Calculated properties

r²SCAN predicts that Ag8Al2Zn3 [C2/m, No. 12] has a V/N of 17.3 Å^3/atom.

r²SCAN predicts that Al3GaLa2 [Pmm2, No. 25] has a V/N of 25.2 Å^3/atom.

r²SCAN+U predicts that EuF6LiV [C2/c, No. 15] has a V/N of 13.3 Å^3/atom.

r²SCAN gives Al7Ga2Ir3Os2 [P-4n2, No. 118] a V/N of 14.6 Å^3/atom.

r²SCAN predicts that AuO8RhS2 [C2/m, No. 12] has a V/N of 13.9 Å^3/atom.

r²SCAN gives CrPZr [P4/nmm, No. 129] a V/N of 15.4 Å^3/atom.

r²SCAN gives NbNi5Pt2 [Pbam, No. 55] a V/N of 12.6 Å^3/atom.

LDA predicts that 1T-PtSe2 (uniaxial strain ∥ [11-20]: +1%) (remark: doubtful: it relaxed to a cell whose proportions differ from the given one's by over 8%) has a V/N of 19.3 Å^3/atom. Experimentally, unstrained PtSe2 (P-3m1) has a volume of 20.18 Å³/atom (diffraction).

r²SCAN gives Mo2O7Sr [C2/c, No. 15] a V/N of 28.7 Å^3/atom.

r²SCAN gives Al2MgZn2 [I4/mmm, No. 139] a V/N of 17.5 Å^3/atom.

r²SCAN+rVV10 gives CuSb3Sr2Zn2 [P63/mmc, No. 194] a V/N of 26.4 Å^3/atom.

r²SCAN+U+rVV10 gives Ba2Fe2NiO8Pb2 [I4/mmm, No. 139] a V/N of 15.3 Å^3/atom.

r²SCAN gives Mg2ZnSi2 [P-1] a V/N of 17.8 Å^3/atom.

r²SCAN+rVV10 predicts that low-temperature phase MnBi [P63/mmc] has a V/N of 23.8 Å^3/atom. Measurements on it find a volume of 24.50 Å³/atom (diffraction).

r²SCAN gives CuN2P [I-42d, No. 122] (uniaxial strain ∥ [001]: -1.6%) a V/N of 9.5 Å^3/atom.

r²SCAN predicts that BCo6Sn2 [Fm-3m, No. 225] has a V/N of 11.8 Å^3/atom.

GGA-PBEsol gives C2Ge3Si5 [R3m, No. 160] (at 2 gigapascals) a V/N of 16.0 Å^3/atom.

GGA-PBEsol gives PdV4 [Fmmm, No. 69] (at 4 gigapascals) a V/N of 13.0 Å^3/atom.

HSE06 gives BaAg2As2 [P4/mmm] a V/N of 23.9 Å^3/atom. As measured, BaAg2As2 (I4/mmm) has a volume of 23.02 Å³/atom (295 K, diffraction).

r²SCAN+rVV10 predicts that HgSb2 [P-3m1, No. 164] has a V/N of 28.6 Å^3/atom.

r²SCAN predicts that Ga4InPd3Sr2 [P-4m2, No. 115] has a V/N of 20.9 Å^3/atom.

r²SCAN gives As3S4SbTe2 [Cm, No. 8] a V/N of 31.7 Å^3/atom.

r²SCAN+U gives CrLi3O8V4 [C2/m, No. 12] a V/N of 9.1 Å^3/atom.

PET-OMat-S (machine-learned potential) gives Ge4Hf3Pd4Zr [Cm, No. 8] (uniaxial strain ∥ [100]: -1%) a V/N of 17.7 Å^3/atom.